monoclinic NpSe3 [P21/m, monoclinic] was studied in r²SCAN+rVV10, where its bulk modulus B0 equals 32 GPa. cubic TaCo4Zn [F-43m, cubic] was studied in r²SCAN + spin-orbit coupling, where its orbital magnetic moment of tantalum with spins along the a axis equals -0.023 μ_B and its orbital magnetic moment of cobalt with spins along the a axis equals 0.078 μ_B. trigonal Li2TiN2 [P-3m1, trigonal] (-1.2% uniaxial strain along [1-100]) was studied in DFT (PBEsol), where its energy relative to the unstrained structure equals 1.491 meV atom⁻¹ and its uniaxial stress (+ tensile, − compressive) equals -4.354 GPa. hexagonal Th7Pt3 [P63mc, hexagonal] was studied in r2SCAN meta-GGA, where its bulk modulus B0 equals 83 GPa. Within r2SCAN meta-GGA, YZr4Ru5 [P4/mmm] is found to have an enthalpy of formation of -0.66 eV/atom. Within PBEsol on HSE06 bands + spin-orbit coupling, tetragonal InGa2N3 [I-4m2, tetragonal] is found to have an orientation-averaged electron mobility at 300 K of 2314 cm²/Vs, an electron mobility perpendicular to the c axis at 300 K of 2285 cm²/Vs, a μe,∥c (300 K) of 2372 cm²/Vs, a μe along the stress axis at 300 K of 2372 cm²/Vs, a μn (⊥ stress, avg., 300 K) of 2285 cm²/Vs and an orientation-averaged mobility of holes at 300 K of 108.2 cm²/Vs. Experiment gives InGa2N3 (alloy, P63mc) an electron mobility of 65 cm²/(V s) (film, doped, 300 nm, 1.7e+19 carriers per cm³, along c, 295 K, Hall mobility, mid-infrared optical Hall effect) and an electron mobility of 30 cm²/(V s) (film, doped, 300 nm, 1.7e+19 carriers per cm³, in the basal plane, 295 K, Hall mobility, mid-infrared optical Hall effect). orthorhombic AgCuCoSn [Pmmm, orthorhombic] (+3% shear strain between [010] and [100]) was studied in r2SCAN meta-GGA (remark: without LO-TO splitting), where its maximum zone-center phonon frequency (no LO-TO splitting) equals 218 cm-1. monoclinic Y6Sn2BiTe3 [C2/m, monoclinic] was studied in r²SCAN+rVV10, where its Bi 6s electron count per atom (filled states) equals 1.6, its Bi 6s-band center vs. EF (occupied states) equals -11.32 eV, its Bi 6p electron count per atom (filled states) equals 3.9, its Bi 6p-band center vs. EF (occupied states) equals -2.71 eV, its Te 5s electron count per atom (filled states) equals 1.7 and its Te 5s-band center vs. EF (occupied states) equals -12.44 eV. Ag incorporated on the Au sublattice in tetragonal BaMgAu2Ga [I-4m2, tetragonal] (1 in 10) was studied in DFT (PBEsol), where its ΔE_sub equals 0.85 eV. BaAs2P [C2/m] was studied in r²SCAN + spin-orbit coupling (remark: The undoped crystal's own electrons and holes change the coefficient by 10 μV/K or more up to 10¹⁸ per cm³ at 600 K and up to 10¹⁹ at 900 K, and the second set's often at heavier doping and lower temperature too. Those values, of which some even have their sign reversed, hang on the gap, and on giving electrons and holes the same relaxation time. r2SCAN usually makes a gap too narrow. HSE06 gives these bands a gap of 0.91 eV), where its undoped thermopower at 300 K with ∇T along the direction of best electrical conduction equals -65 μV/K, its undoped thermopower at 600 K with ∇T along the direction of best electrical conduction equals -102 μV/K, its undoped thermopower at 900 K with ∇T along the direction of best electrical conduction equals -142 μV/K, its Seebeck coefficient S of the undoped material at 300 K along the axis of second-highest conductivity equals -783 μV/K, its Seebeck coefficient S of the undoped material at 600 K along the axis of second-highest conductivity equals -371 μV/K and its Seebeck coefficient S of the undoped material at 900 K along the axis of second-highest conductivity equals -264 μV/K. Within r2SCAN meta-GGA, monoclinic YMg11Pd [C2/m, monoclinic] is found to have a rigidity modulus of 28.5 GPa, a Young modulus of 71.1 GPa, a Poisson's coefficient ν of 0.25, a D_calc of 2.67 g/cm3, a bulk modulus (K) of 47.0 GPa and an A^U of 0.45. a hexagonal Zr(0001) contact to trigonal Li2CeN2(0001) was studied in r²SCAN+rVV10 with HSE06 band edges (remark: this method failed a lab check: a barrier's change between two metals on one substrate), where its n-type barrier height equals 0.89 eV and its p-type barrier height equals 1.79 eV.